## Heusler Pd₂HfAl [Fm3̄m]
DFT-r2SCAN results
lattice vibrational free energy at 50 K: 24 meV/atom
lattice vibrational free energy at 100 K: 17 meV/atom
lattice vibrational free energy at 200 K: -8 meV/atom
lattice vibrational free energy at 298 K: -45 meV/atom
lattice vibrational free energy at 600 K: -202 meV/atom
lattice vibrational free energy at 1000 K: -470 meV/atom

## WO₃(001) [P4/nmm] with an YB₁₂(100) [Fm3̄m] overlayer
r2SCAN+rVV10 results
minimum distance across the interface d_min: 1.42 Å
interface dipole barrier: -2.34 eV

## orthorhombic KV₂O₄(IO₃)₃ [Ima2], on the r2SCAN structure
LAK results
calculated electronic band gap: 1.93 eV

## orthorhombic Bi₂In₃S₇ [Cmc2₁]
r2SCAN+rVV10 results
lattice vibrational free energy at 50 K: 27 meV/atom
lattice vibrational free energy at 100 K: 21 meV/atom
lattice vibrational free energy at 298 K: -37 meV/atom
lattice vibrational free energy at 600 K: -187 meV/atom
lattice vibrational free energy at 1000 K: -445 meV/atom

## tetragonal Ta₂MnRu [P4/mmm]
DFT-r2SCAN results
average atomic basin volume of tantalum from Bader analysis: 14.0 Å³
average atomic basin volume of manganese from Bader analysis: 13.6 Å³
average atomic basin volume of ruthenium from Bader analysis: 18.2 Å³

## tetragonal Sc₄NiCu₃ [P4/mmm]
optB86b-vdW results
atomic volume: 16.5 Å³ per atom

## CeMnAsO [P4/nmm], at 600 K
DFT-r2SCAN results
median velocity of phonons carrying heat along the best-conducting direction: 1.9 km s⁻¹
median lifetime of heat-carrying phonons along the direction of highest thermal conductivity: 5.2 ps

## YZrFe4 [F-43m]
r2SCAN with spin–orbit coupling results
orbital moment μ_L of Y for spins parallel to the a axis: -0.004 μ_B
orbital moment μ_L of Zr for spins parallel to the a axis: -0.019 μ_B
orbital moment μ_L of Fe for spins parallel to the a axis: 0.039 μ_B

## monoclinic Pt₃Ni₅Ge₃Si₅ [Cm], at 6 GPa
DFT-r2SCAN results
distance from Pt to its farthest first-shell neighbor: 2.829 Å
volumetric change: -3.208 %

## AgCu2PS4 [Pmn21]
DFT-r2SCAN results
Raman shift of the strongest line: 384 cm⁻¹
percentage share of the strongest Raman line in the spectrum's area: 46
scattering efficiency of the strongest Raman line: 8900 ×10⁻⁹ per cm per sr
Raman efficiency summed over all modes: 19000 ×10⁻⁹ per cm per sr
average ion-clamped dielectric constant: 7.81

## Te2Se [P63mc]
r2SCAN+rVV10 and r2SCAN results
remark: signs depend on the cell's orientation
e15: -1.36 C m⁻²
e31: 0.12 C m⁻²
e33: 0.46 C m⁻²

## tetragonal W₂MnPtNi₂ [P4mm]
PBEsol+DMFT results
maximum dynamically screened moment of a d shell in the paramagnetic state: 2.663 μ_B
max. d-shell μ_inst: 3.094 μ_B

## orthorhombic Ba₃P₄ [Fdd2]
DFT-HSE06 results
calculated minimum direct band gap: 1.11 eV

## tetragonal Au₂AgAl [P4/mmm]
DFT-r2SCAN results
ρλ along the worst axis: 12.5 ×10⁻¹⁶ Ω m²

## K2CaCl4 [C2/m], +2% biaxial strain in the (010) plane
DFT-r2SCAN results
atomic volume: 29.7 Å³ per atom

## trigonal BaSr₂Hf₆N₉ [P3̄1m]
DFT-PBEsol results
net magnetization: 0.00 μB per atom

## hexagonal TbAuIn [P6̄2m]
DFT-r2SCAN results
average atomic basin volume of terbium from Bader analysis: 17.7 Å³
average atomic basin volume of gold from Bader analysis: 28.0 Å³
average atomic basin volume of indium from Bader analysis: 22.8 Å³

## monoclinic YCoIn [C2/m]
DFT-r2SCAN results
46 component of the elastic stiffness tensor in Voigt notation: 5.9 GPa

## amorphous 72.6SiO₂-21B₂O₃-6.4P₂O₅ (mol%)
r2SCAN with HSE06's shift results
remark: a learned potential made the glass
calculated Tauc gap: 8.11 eV
refractive index at 633 nm: 1.448

## cubic boron nitride, -1% uniaxial strain along [111]
PBE0-1/3 results
calculated direct gap E_g,dir: 12.09 eV
experimental value: BN (hexagonal layered, P63/mmc): smallest direct gap = 6.36 eV (film, 300 K, photocurrent excitation spectroscopy)

## rhombohedral Cd₄ZnSe₅ [R3̄m]
DFT (LDA) results
remark: doubtful: it includes the strain energy of another functional's geometry
ΔE_f: -0.42 eV atom⁻¹

## HfB₁₂(110) [Fm3̄m] on a RuSb₂(110) [Pnnm] substrate
r2SCAN+rVV10 with HSE06 band edges results
remark: this method failed a lab check: a barrier's change between two metals on one substrate
barrier height Φ_Bn: -0.02 eV
barrier height Φ_Bp: 0.55 eV

## monoclinic Sc₃RhC₄ [C2/m]
r2SCAN with spin–orbit coupling results
remark: The undoped crystal's own electrons and holes change the coefficient by 10 μV/K or more up to 10²¹ per cm³ at 300 K, up to 10²¹ at 600 K and up to 10²¹ at 900 K, and the second set's often at heavier doping and lower temperature too. Those values hang on the overlap, and on giving electrons and holes the same relaxation time. r2SCAN can close a real gap
conductivity-to-relaxation-time ratio (undoped, most conductive direction, 300 K): 120 ×10¹⁸ per Ω m s
conductivity-to-relaxation-time ratio (undoped, most conductive direction, 600 K): 130 ×10¹⁸ per Ω m s
conductivity-to-relaxation-time ratio (undoped, most conductive direction, 900 K): 140 ×10¹⁸ per Ω m s
second-highest principal conductivity over scattering time at 300 K without doping: 60 ×10¹⁸ per Ω m s
second-highest principal conductivity over scattering time at 600 K without doping: 72 ×10¹⁸ per Ω m s
second-highest principal conductivity over scattering time at 900 K without doping: 87 ×10¹⁸ per Ω m s

## MgMnPt4Au2N2 [I4/mmm], on the lattice of MgMnNi4Au2N2
PET-OMat-S (machine-learned potential) results
wavenumber of the lowest-lying optical phonon at the Brillouin zone centre (negative if imaginary): -29.49 cm⁻¹